Calculated properties

According to DFT (r2SCAN), PtBiAs (platinum bismuth arsenide) (No. 198) has a permittivity at 633 nm (ε1) of 11 and a permittivity at 633 nm (ε2) of 32.

At the DFT (r2SCAN) level, intermetallic Zr6CrAl2 (No. 189) shows a shear modulus of 46.7 GPa, a Young's modulus of 120 GPa, a Poisson ratio of 0.28, a density of 5.75 g/cm³, a hydrostatic bulk modulus of 91.0 GPa and a universal anisotropy index of 0.29.

At the r2SCAN+U level, Eu2CuO4 (europium copper oxide) (No. 139) shows a formation energy of -2.55 eV/atom.

At the r2SCAN+rVV10 level, CaAs (calcium arsenide) (No. 194) shows a reflectance (450 nm) of 41 %, a reflectance (550 nm) of 33 %, a reflectance (633 nm) of 46 % and a reflectance (650 nm) of 46 %.

According to r2SCAN+rVV10, the (110) face of intermetallic V5Cr4 (No. 139) (12.3 Å thick film) has a work function of 5.01 eV.

At the r2SCAN+U level, KWF5 (C2/c) shows a volume of 18.9 Å³/atom.

According to HSE06+SOC, holes in SrScO(AsO4) (C2/c) has a Seebeck coefficient at 300 K (doping 1e+18 per cm³) of 716 μV/K, a Seebeck coefficient at 300 K (doping 1e+19 per cm³) of 518 μV/K, a Seebeck coefficient at 300 K (doping 1e+20 per cm³) of 319 μV/K and a Seebeck coefficient at 300 K (doping 1e+21 per cm³) of 116 μV/K.

According to DFT (r2SCAN), Rh3Al (P4/mbm) has a formation energy of -0.50 eV/atom.

At the PBEsol, with HSE06's band energies level, chalcopyrite AlAgTe2 shows a weighted electron mobility, the mobility times the density-of-states mass to the power 3/2 of 65 cm²/(V s), a weighted hole mobility, the mobility times the density-of-states mass to the power 3/2 of 77 cm²/(V s), a hole mobility in the basal plane, where the crystal is tetragonal, trigonal or hexagonal of 150 cm²/(V s), an electron mobility along c, where the crystal is tetragonal, trigonal or hexagonal of 1300 cm²/(V s) and an ambipolar mobility of 328.1 cm²/(V s).

According to DFT (r2SCAN), intermetallic PaNiRhGa2 (No. 129) has a formation energy of -0.63 eV/atom.

At the Boltzmann equation in PET-OMat, on a structure that the potential relaxed and DFT didn't level, Gd4O4Se3 (Cm) (temperature: 300) (remark: without scattering by spins) shows a lattice thermal conductivity along b at 300 K by the Boltzmann equation in a learned potential of 8.58 W/(m K) and a lattice thermal conductivity along c at 300 K by the Boltzmann equation in a learned potential of 2.44 W/(m K).

At the DFT (r2SCAN) level, intermetallic Pd5AuZn4 (No. 123) shows an interband ε2 (0.5 eV) of 40, an interband ε2 (0.75 eV) of 17, an interband ε2 (1 eV) of 18, an interband ε2 (1.25 eV) of 22, an interband ε2 (1.5 eV) of 15 and an interband ε2 (2 eV) of 12.

According to DFT (r2SCAN), intermetallic Ti2Ni4Al3 (No. 164) has a states at the Fermi level per eV per atom of its element (Ti 3d) of 1.11, a states at the Fermi level per eV per atom of its element (Ni 3d) of 0.57 and a states at the Fermi level per eV per atom of its element (Al 3p) of 0.20.

According to r2SCAN+rVV10, K3LaNd2Te6 (potassium lanthanum neodymium telluride) (No. 12) has a volume of 37.4 Å³/atom.

According to TM, beta-Si3N4 ((0001) in-plane biaxial strain of +0.5%) has a calculated smallest direct gap of 4.698 eV. In experiments on unstrained Si3N4 (γ, spinel, Fd-3m), the band gap is 5.05 eV.

At the DD-RSH-CAM level, Gd on Zr's site in ZrO2 (P42/nmc) (remark: 4f levels left out) shows a transition level above valence band (+1/-1) of 1.87 eV and a transition level below conduction band (+1/-1) of 4.79 eV.

At the DFT (r2SCAN) level, Al6B (aluminum boride) (No. 166) shows a magnetic moment of 0.00 μB/atom.

According to DFT (r2SCAN), Fr2Tl3F5 (C2/m) has a mean Bader basin volume (Fr) of 39.0 Å³, a mean Bader basin volume (Tl) of 29.4 Å³ and a mean Bader basin volume (F) of 16.4 Å³.

At the DFT (r2SCAN) level, TmCuGe (thulium copper germanide) (No. 194) shows a shear modulus of 63.0 GPa, a Young's modulus of 157 GPa, a Poisson ratio of 0.24, a density of 9.25 g/cm³, a hydrostatic bulk modulus of 96.3 GPa and a universal anisotropy index of 0.40.

At the DFT (PBEsol) level, ordered InP0.875As0.125 (No. 160) (remark: doubtful: the gap is so narrow that the bands may be inverted) shows an electron effective mass of 0.03 m_e.

According to DFT (r2SCAN), the Ge-O pair (Ge_La–O_i) in hexagonal La2O3 has a binding energy (positive if they attract) (Ge_La(+1) + O_i(+1) → Ge_La–O_i(+2)) of 0.29 eV, a binding energy (positive if they attract) (Ge_La(+1) + O_i(0) → Ge_La–O_i(+1)) of 0.14 eV and a binding energy (positive if they attract) (Ge_La(+1) + O_i(-2) → Ge_La–O_i(-1)) of 1.15 eV.

According to DFT (r2SCAN), Zr2BN (Cmcm) has an elastic constant (C11) of 378 GPa, an elastic constant (C12) of 159 GPa, an elastic constant (C13) of 108 GPa, an elastic constant (C22) of 299 GPa, an elastic constant (C23) of 134 GPa and an elastic constant (C33) of 421 GPa.

According to r2SCAN+rVV10 with HSE06 band edges, antifluorite Mg2Si(111) on a rhombohedral GeSb2Te4(0001) substrate has a valence offset (film less substrate) of 0.348 eV and a conduction offset (film less substrate) of 0.658 eV.

According to DFT (r2SCAN), Ag3Sb3O14P2 (No. 14) has an electrons per atom (filled shells, Ag 4d) of 9.9, a band centre from the valence band top (filled shells, Ag 4d) of -1.07 eV, an electrons per atom (filled shells, Sb 5s) of 0.7, a band centre from the valence band top (filled shells, Sb 5s) of -9.81 eV, an electrons per atom (filled shells, Sb 5p) of 1.1 and a band centre from the valence band top (filled shells, Sb 5p) of -6.46 eV.

According to r2SCAN-L, MnP-type PdSi (No. 62) ((100) in-plane biaxial strain of -1.2%) has a volume of 14.8 Å³/atom. As measured, unstrained PdSi (Pnma) has a volume of 14.65 Å³/atom (diffraction).

At the hybrid DFT (HSE06) level, a rubidium-for-potassium substitution (12-fold site) in K3CrO8 (I-42m, tetragonal) (1 in 6) shows a calculated widest gap near the Fermi level of 3.954 eV, a calculated gap between filled and empty levels of 3.954 eV, a net spin moment of the cell of 2 μB and a largest spin moment on one atom of 1.226 μB.

According to hybrid DFT (HSE06), Zn-site Mn (Mn_Zn) in Sr2ZnMoO6 (strontium zinc molybdenum oxide) (No. 87) has a transition level above valence band (+4/+3) of 0.28 eV, a transition level below conduction band (+4/+3) of 3.36 eV, a transition level above valence band (+3/+2) of 0.55 eV, a transition level below conduction band (+3/+2) of 3.09 eV, a transition level above valence band (+2/+1) of 2.30 eV and a transition level below conduction band (+2/+1) of 1.35 eV.

At the DFT (r2SCAN) level, Li4As2O7 (No. 2) (calculated at 600 K) shows a lattice thermal conductivity (a) of 3.3 W/(m K), a lattice thermal conductivity (b) of 3.2 W/(m K) and a lattice thermal conductivity (c) of 3.1 W/(m K).

At the HISS level, Pt2Ti3Si4 (platinum titanium silicide) (No. 156) shows a volume of 16.2 Å³/atom.

According to r2SCAN+rVV10 with HSE06 band edges, a Mg vacancy (V_Mg) in ordered Mg0.5Zn0.5Se (No. 31) (under the most favorable growth conditions for the defect) has a formation energy with Fermi level in mid gap of 1.49 eV.

At the DFT (r2SCAN) level, intermetallic Zr2Co4Ga3 (No. 64) shows a formation energy of -0.32 eV/atom.

According to DFT (r2SCAN), Pd6Sn2As (palladium tin arsenide) (No. 189) has a states at the Fermi level of 0.20 per eV per atom.